DFT results

## ZrTi3N2 (Amm2)
mBEEF results
V/N: 13.1 Å^3/atom

## tetragonal CdCsP (I4_1/acd)
r2SCAN+rVV10 results
V/N: 33.8 Å^3/atom

## Hf2GeO2 (I4/mmm)
r²SCAN results
V/N: 14.3 Å^3/atom

## cubic As4Ba4Ge (P-43n)
r2SCAN+rVV10 results
V/N: 33.4 Å^3/atom
experimental value: volume = 33.56 Å³/atom (diffraction)